Simulation summary

crystal; lab value; method; calculated smallest direct gap [eV]
defect stannite Ga2ZnSe4; band gap 2.32 eV (defective stannite, single crystal, 298 K, optical absorption); MGGAC; 2.359